First-principles data

CuFrLiPo2 in I-4m2 by PBEsol (remark: without LO-TO splitting) → maximum zone-center phonon frequency (no LO-TO splitting) 343 1/cm
Ga2Ir3Zn in P4/mmm by PBEsol (remark: without LO-TO splitting) → maximum zone-center phonon frequency (no LO-TO splitting) 254 1/cm
Co3FeMnNi3 in C2/m by PBEsol (remark: without LO-TO splitting) → maximum zone-center phonon frequency (no LO-TO splitting) 319 1/cm
Ge2Ir2La in P4/nmm by r2SCAN (remark: without LO-TO splitting) → maximum zone-center phonon frequency (no LO-TO splitting) 262 1/cm
InLaSnY in F-43m by PET-OMat-S (machine-learned potential) (remark: without LO-TO splitting) → maximum zone-center phonon frequency (no LO-TO splitting) 114 1/cm
wurtzite CdSe in P63mc, -1% biaxial strain in the (10-10) plane by PBEsol (remark: without LO-TO splitting) → maximum zone-center phonon frequency (no LO-TO splitting) 188 1/cm
CaCuO2 in P4/mmm, +0.75% uniaxial strain along [110] by PET-MAD-S 1.6 (machine-learned potential) (remark: without LO-TO splitting) → maximum zone-center phonon frequency (no LO-TO splitting) 585 1/cm; vs expt.: CaCuO2 (infinite-layer, P4/mmm): highest zone-centre phonon 573 cm⁻¹ (film, 300 K, infrared reflectivity)
CoO6PdTe in P-31c by r2SCAN+U (remark: without LO-TO splitting) → maximum zone-center phonon frequency (no LO-TO splitting) 683 1/cm